Simulation summary

crystal; space group; method; a [Å]; theoretical density [g cm⁻³]; mean NN distance [Å]; distance from calcium to the closest atom in its first coordination shell [Å]; maximum first-shell bond length around calcium [Å]; observed
Au1 Ca3 N1; Pm-3m; r2SCAN; 4.806; 4.955; 2.602; 2.403; 2.403; a = 4.822 Å (diffraction)